Computed values

| formula | space group | system | method | result | expt. |
|---|---|---|---|---|---|
| tetragonal TiBaO3 | - | - | MACE-MPA-0 (machine-learned potential) | atomic volume 13.4 A^3/atom | volume 12.81 Å³/atom (298 K, diffraction) |
| TiNa2F6 | P321 | - | r2SCAN | ε_inf 2.08 | - |
| wurtzite ZnS | P63mc | at 10 GPa | PBEsol | c13 88.94 GPa; c33 198.5 GPa; c44 25.13 GPa; Hill-averaged Poisson ratio 0.382; speed of sound (longitudinal, polycrystalline) 5.899 km/s; speed of sound (shear waves, polycrystal) 2.579 km/s | ZnS (P63mc) at ambient pressure: C13 46 GPa (single crystal, ultrasonic), C33 138 GPa (single crystal, ultrasonic), C44 28.6 GPa, Poisson's ratio 0.31 (single crystal); ZnS (sphalerite, F-43m) at ambient pressure: longitudinal speed of sound 5.31 km/s, transverse speed of sound 2.56 km/s |
| Ga-doped (10^19.45 cm⁻³) SiGe with x_Ge = 28% and a growth temperature of 700 °C | - | - | HSE (25% exact exchange in Si, 33% in Ge) | thermal ionisation energy of the acceptor 0.0397 eV | - |